First-principles data

Q: What does r2SCAN meta-GGA give for IrSbP (P2_1/c, no. 14) (at 600 kelvin)?
A: The upper cut-off frequency enclosing 50% of the integrated spectral thermal conductivity κ(ω) is 73 cm-1 and the upper cut-off frequency enclosing 90% of the integrated spectral thermal conductivity κ(ω) is 127 cm-1.

Task: estimate the r²SCAN+rVV10 with dielectric-dependent hybrid r²SCAN band edges result for a film of tetragonal AgGaSe2 (101) on tetragonal AgAlSe2 (101) (remark: not checked against measurements).
Answer: valence band discontinuity ΔEv (positive if higher in AgGaSe2) 0.40 eV and conduction band discontinuity ΔEc (positive if higher in AgGaSe2) -0.77 eV

Task: estimate the HSE06 hybrid DFT result for neutral Au_{i} in Rb2KAu3Bi2 (R-3m, no. 166) (simulation box of 32 atoms).
Answer: calculated largest eigenvalue gap in the neighborhood of the Fermi level 0.394 eV and calculated electronic gap between occupied and empty levels 0.000 eV

Task: estimate the r²SCAN+rVV10 result for K8As2Te (Immm, no. 71).
Answer: average QTAIM atomic volume of K 24.5 Å³, average QTAIM atomic volume of As 61.0 Å³ and average QTAIM atomic volume of Te 66.9 Å³

Q: What does r²SCAN+rVV10 give for N_{O} (4-fold site) in RbFeS2O8 (P-3, no. 147) (1/24 substitution) (remark: not the ground state)?
A: The total magnetization of the cell is 16 μB and the largest on-site spin moment is 4.096 μB.

Q: What does HSE06 hybrid DFT give for Ba2LaS3 (P-3m1, no. 164)?
A: The frequency of the lowest Γ-point optical mode (negative values denote imaginary frequencies) is 74.03 cm-1.

Experiment gives Ti5Ge3 (P63/mcm) a formation enthalpy of -558.4 kJ/mol (powder, 298 K, Knudsen effusion mass spectrometry).
Q: What does r²SCAN+D3 give for Ti5Ge3 (P63/mcm)?
A: The formation energy is -0.78 eV atom⁻¹.

Q: What does r²SCAN with HSE06 band edges give for Cr on Ga's site in monoclinic GaAlO3 (C2/m)?
A: The ZPL (h⁺ capture at q = 0) is 2.84 eV, the relaxation energy for hole capture in charge state 0 is 1.26 eV, the average vibrational quantum for hole capture by a center of charge 0 is 76 meV, the lower limit of the Huang-Rhys parameter for hole capture at q = 0 is 16.6, the classical barrier for nonradiative hole capture in charge state 0 is 0.49 eV and the PL band maximum ħω_max for radiative capture of a VBM hole in charge state 0 is 1.58 eV.

Task: estimate the RPBE result for the (1 0 2) face of Ir2ZnSi (P4/mmm, no. 123).
Answer: RPBE-calculated hydrogen adsorption energy ΔE_H* -0.55 eV, RPBE Ead(OH) -0.18 eV and difference in adsorption energy (H minus OH) calculated with the RPBE functional -0.37 eV

Q: What does r²SCAN+U give for Mn-cordierite (Mn2Al4Si5O18) (at 300 kelvin)?
A: The median free path of the heat carriers is 57 nm, the median group velocity of heat-carrying phonons is 3.7 km/s and the median relaxation time τ of the heat carriers is 14 ps.

Q: What does r2SCAN meta-GGA give for Sc3Co2Ni (P4/mmm, no. 123)?
A: The average volume per atom is 15.6 A^3/atom.

Task: estimate the r²SCAN+U result for Cr2Ti5O13 (P-1, no. 2).
Answer: B/G 1.85, longitudinal sound velocity 8.96 km/s, shear wave velocity 5.03 km/s, Debye velocity 5.59 km/s, Debye temperature 764 K and minimum lattice thermal conductivity κ_min 2.2 W/mK

Q: What does r2SCAN meta-GGA give for Y4Ag2InAl (R-3m, no. 166)?
A: The plasma frequency is 2.82 eV, the vF,rms is 3.49 ×10⁵ m/s, the ρλ is 22.6 ×10⁻¹⁶ Ω m², the lowest Drude plasma frequency is 2.81 eV, the maximum plasma frequency is 2.82 eV and the best-axis ρλ is 22.6 ×10⁻¹⁶ Ω m².

Task: estimate the r2SCAN meta-GGA result for MoIr5 (P-62m, no. 189).
Answer: formation energy -0.20 eV atom⁻¹

Task: estimate the TM result for PuAl (P4/mmm) (remark: doubtful: it includes the strain energy of another functional's geometry).
Answer: formation energy -0.38 eV atom⁻¹

Q: What does r2SCAN meta-GGA give for Sc3O2N (Immm, no. 71)?
A: The perceptual lightness L* is 92, the colour parameter a* is -4, the b* is 21 and the colour coordinate C* (CIELAB) is 22.

Q: What does PBEsol+DMFT at 600 K with a fixed double counting give for TiVCoRuAs2 (P2_1/m, no. 11) (double counting: fixed, bands: pbesol, kelvin: 600)?
A: The smaller of the magnetic-ion shares of the valence and conduction band edge states in DMFT, taken as 0 when no gap exists or a wide band sets it is 0.00 %.

Q: What does r²SCAN+rVV10 give for CsRb2TlCl4 (P2/m, no. 10)?
A: The Vzz(Cs) is -2.05 ×10²¹ V/m², the EFG asymmetry parameter η at the Cs site is 0.60, the magnitude of e²qQ/h at the Cs site is 0.170 MHz, the highest zero-field quadrupole resonance frequency of the Cs nuclei is 0.035 MHz, the Vzz(Tl) is -1.57 ×10²¹ V/m² and the EFG asymmetry parameter η at the Tl site is 0.89.

In experiments on HgSe (F-43m) at ambient pressure, the volume is 28.07 Å³/atom (diffraction).
Task: estimate the DFT (PBEsol) result for rock-salt HgSe (Fm-3m) (at 6 GPa).
Answer: average volume per atom 21.4 A^3/atom

Task: estimate the r2SCAN meta-GGA result for CsAgIrF6 (C2, no. 5).
Answer: dNN(Ir–F) 1.93 Å, dNN(Ag–F) 2.40 Å and dNN(Cs–F) 2.97 Å

Q: What does HSE06 with spin–orbit coupling give for a Ga0.75In0.25As/GaSb0.25As0.75 heterostructure (substrate: GaAs(001))?
A: The conduction band discontinuity ΔEc (positive if higher in GaSb0.25As0.75) is 0.262 eV, the valence band discontinuity ΔEv (positive if higher in Ga0.75In0.25As) is -0.271 eV, the calculated band gap of Ga0.75In0.25As is 0.950 eV and the calculated band gap of GaSb0.25As0.75 is 0.941 eV.

Q: What does r2SCAN meta-GGA give for Ag7SiF12 (R-3, no. 148)?
A: The electronic density of states at the Fermi level N(EF) is 0.23 per eV per atom.

Q: What does r²SCAN+rVV10 give for Cs4Rb2BiAs (P-6m2)?
A: The 6p orbital population per Bi atom (occupied states) is 4.7, the VBM-referenced center of mass of the occupied Bi 6p partial DOS is -0.47 eV, the 4s orbital population per As atom (occupied states) is 1.8, the VBM-referenced center of mass of the occupied As 4s partial DOS is -8.40 eV, the 4p orbital population per As atom (occupied states) is 4.7 and the VBM-referenced center of mass of the occupied As 4p partial DOS is -0.37 eV.

Task: estimate the Meep, on r²SCAN+rVV10 with the gap of HSE06 result for Ca2InTaO6 (P2_1/c, no. 14).
Answer: metalens zone efficiency at 633 nm 26.1 %

Experiment gives NaSb (P21/c) a formation enthalpy of -66.2 kJ/mol (at 298 K).
Q: What does rVV10 give for NaSb (P2_1/c, no. 14)?
A: The formation energy is -0.34 eV atom⁻¹.

When CoAs3 (Im-3) is measured, a = 8.206 Å (skutterudite, 298 K).
Q: What does r²SCAN+D3 give for skutterudite cobalt triarsenide (Im-3, no. 204)?
A: The cell length a is 8.156 Å.

Experiment gives ZnCr2S4 (Fd-3m) a saturation moment per atom of 0.8571 μB (single crystal, in a saturating field, 1.5 K, pulsed-field magnetisation).
Q: What does r2SCAN meta-GGA give for spinel ZnCr2S4 (Fd-3m)?
A: The magnetization M is 0.86 Bohr magnetons per atom.

Q: What does r2SCAN meta-GGA give for Ge3Si3As (Pnma, no. 62)?
A: The formation energy is 0.11 eV atom⁻¹.

In experiments on Cu2ZnSnS4 (I-4), the formation enthalpy is -467.6 kJ/mol. In experiments on Cu2ZnSnS4 (tetragonal, I-4), the density is 4.6 g/cm³.
Q: What does r2SCAN meta-GGA give for copper zinc tin sulfide (Cu2ZnSnS4) (P-42c, no. 112)?
A: The energy above the hull (EAH) is 3 meV/atom, the cohesive energy of the solid is 3.62 eV atom⁻¹, the mass per unit volume is 4.60 g/cm3 and the E_form (SOC) is -0.572 eV atom⁻¹.

Q: What does HSE06 hybrid DFT give for Pd7Cu (Fm-3m) (remark: doubtful: it includes the strain energy of another functional's geometry)?
A: The formation energy is -0.09 eV atom⁻¹.

Q: What does r2SCAN meta-GGA give for AlGaN2 (0001) with a CaGe2 overlayer?
A: The interfacial energy per unit area (γ_int) is 1.05 J/m^2.

Task: estimate the r²SCAN+U result for SrCrF5 (C2/c, no. 15).
Answer: energy above the hull (EAH) 25 meV/atom and mass per unit volume 3.55 g/cm3